[PBE+D3(BJ)] W2MoReS8 (Imm2, no. 44), -3.6% strain along the [100] axis, no transverse cell relaxation: mean nearest-neighbour (NN) spacing = 2.385 Å, min. W–1NN distance = 2.386 Å, maximum distance from W to its first-shell neighbors = 2.413 Å
[DFT-r2SCAN] BeSiF6 (Imm2, no. 44): mean atomic volume = 11.3 A^3/atom
[DFT-r2SCAN] SiC (silicon carbide) (Imm2, no. 44): mean atomic volume = 11.3 A^3/atom; vs expt.: SiC (R3m): volume 10.34 Å³/atom (diffraction)
[WC] Na2PtO3 (Fddd, no. 70), -1% (001) biaxial strain: m_h* (harmonic average over directions) = 1.913 mₑ
[VASP (PBEsol with hybrid band edges)] BAs with 10% BP, doped with 10^18.75 cm⁻³ Be, grown at 900 °C with anion share 0.25 and 10^−3 bar of hydrogen, annealed at 575 °C (remark: an upper limit): log10 of the compensating charge density in cm⁻³ = 12
[DFT-r2SCAN] Sr7ClF13 (P-6, no. 174): calculated density = 4.53 g/cm³, energy relative to the most stable decomposition products = 42 meV atom⁻¹, E_coh = 5.31 eV per atom
[r2SCAN+D3(BJ)] 1T-tin disulfide, -0.5% (0001) biaxial strain: mean atomic volume = 22.7 A^3/atom
[DFT-r2SCAN] HfCu2 (I4/mmm, no. 139): net magnetic moment μ = 0.00 μB/atom
[LAK] Sc2GaN3 (I4/mmm, no. 139) (remark: doubtful: it includes the strain energy of another functional's geometry): enthalpy of formation = -1.39 eV per atom
[r2SCAN+rVV10] TlCu4Br5 (P-4m2, no. 115): elastic shear modulus = 10 GPa, modulus of elasticity = 29 GPa
[PET-MAD-S 1.6+D3(BJ) (machine-learned potential)] Nb4SiTe4 (Pbam, no. 55), nanosheet, thickness of 2 layers: cleavage energy E_cl = 0.37 J m-2
[DFT-r2SCAN] antifluorite Rb2Se (Fm-3m), at 2 GPa (remark: doubtful): m_h* (harmonic average over directions) = 2.306 mₑ
[DFT-PBEsol] NiAgRh2 (I4/mmm, no. 139): lowest zone-center optical phonon frequency (negative if imaginary) = 152.9 cm⁻¹
[VASP (mBJ)] GaInSb2 strained by +0.9%: band-to-band radiative recombination coefficient B = 0.133 10⁻¹⁰ cm³/s, log10 of the direct hole Auger coefficient C_p = -26.17 cm⁶/s, energy of the lowest X or L valley above the Γ valley = 0.371 eV
[DFT-r2SCAN] Ac2OsTe (Fm-3m, no. 225): net magnetic moment μ = 0.00 μB/atom
[r2SCAN+rVV10] U2O3Cl4 (C2/m, no. 12): enthalpy of formation = -2.71 eV per atom
[DFT-PBEsol] wurtzite ZnO (P63mc), at 5 GPa: lowest zone-center optical phonon frequency (negative if imaginary) = 87.37 cm⁻¹, mean κ_lat (T = 300 K) = 44.44 W m⁻¹ K⁻¹, basal-plane (⊥ c) lattice thermal conductivity at T = 300 K = 41.06 W m⁻¹ K⁻¹, κ_L,c(300 K) = 51.18 W m⁻¹ K⁻¹, lattice thermal conductivity (κ_xx + κ_yy + κ_zz)/3 at 300 K with one isotope per element = 50.03 W m⁻¹ K⁻¹; vs expt.: ZnO (P63mc) at ambient pressure: thermal conductivity 54 W/(m K) (single crystal, along c, 300 K); ZnO (wurtzite, P63mc) at ambient pressure: thermal conductivity 0.54 W/(cm K) (approximate value), thermal conductivity 60 W/(m K) (in the basal plane)
[PBE+D3(BJ)] GeAsSe (Pnna, no. 52), nanosheet, thickness of 3 layers: cleavage energy E_cl = 0.38 J m-2
[DFT-PBEsol] Ti2Cd (I4/mmm): electrical resistivity at 300 K = 36.0 micro-ohm cm
[r2SCAN+rVV10] Cu2FeGaS4 (C2, no. 5): site magnetic moment (max.) = 3.35 Bohr magnetons, magnetization = 0.00 T, E(lowest non-FM order) − E(FM) = -344 meV per magnetic atom
[DFT-r2SCAN] ThRu4B4 (P42/n, no. 86), NSP calculation: calculated density = 9.99 g/cm³, E_coh = 6.78 eV per atom, density of states at the Fermi level = 0.076 per eV per atom
[DFT-r2SCAN] CsGaO2 (Cmmm, no. 65): enthalpy of formation = -1.96 eV per atom
[PET-OMAD-S (machine-learned potential)] gallium antimonide-I, at p = 2 GPa (remark: without LO-TO splitting): top zone-centre optical mode = 225 cm⁻¹; vs expt.: GaSb (F-43m): highest zone-centre phonon 226 cm⁻¹ (by Raman scattering, on a bulk sample)
[a learned potential, harmonic, on a structure that the potential relaxed and DFT didn't] KCu4Se4 (I4/m), element: K: MLIP-predicted lowest ω_opt(Γ) (< 0 if imaginary) = 39 cm⁻¹, MLIP highest zone-center phonon frequency without the non-analytical correction = 231 cm⁻¹, lowest phonon frequency at cell-doubling wavevectors from a machine-learning potential (negative if imaginary) = 23 cm⁻¹, imaginary soft-mode frequency from an ML potential (most negative value, 0 if none) = 0 cm⁻¹, highest phonon wavenumber calculated with a machine-learning force field = 239 cm⁻¹, average vibrational frequency calculated with a machine-learned force field = 132 cm⁻¹
[DFT-r2SCAN] SrAcAlO4 (Cmcm, no. 63): calculated density = 7.24 g/cm³, energy relative to the most stable decomposition products = 10 meV atom⁻¹, E_coh = 6.31 eV per atom
[DFT-r2SCAN] MgPt (P213, no. 198): calculated density = 11.36 g/cm³, energy relative to the most stable decomposition products = 162 meV atom⁻¹, E_coh = 4.45 eV per atom, density of states at the Fermi level = 0.38 per eV per atom
[HSE06@PBE] c-boron phosphide, +1.5% strain along the [111] axis, no transverse cell relaxation: calculated bandgap energy = 1.94 eV; vs expt.: unstrained BP (F-43m): band gap 2.1 eV
[r2SCAN+D4] PNCl2 (phosphonitrilic chloride) (Cmc21, no. 36): mean atomic volume = 23.2 A^3/atom; vs expt.: PNCl2 (Pnma): volume 22.48 Å³/atom (120 K, diffraction)
[DFT-r2SCAN] In10P8SbAs (Pm) (remark: doubtful: it includes the strain energy of another functional's geometry): enthalpy of formation = -0.34 eV per atom
[DFT-PBE] α-Zr (P63/mmc), +2.4% uniaxial strain along [11-20] (remark: doubtful): avg. Fermi velocity v_F = 2.927 10⁵ m/s
[DFT-r2SCAN] ScNb5Ga2Si2 (Amm2, no. 38): enthalpy of formation = -0.61 eV per atom
[RPBE] TaN (tantalum nitride) (I41md, no. 109): mean atomic volume = 11.1 A^3/atom; vs expt.: TaN (P6/mmm): volume 11.28 Å³/atom (diffraction)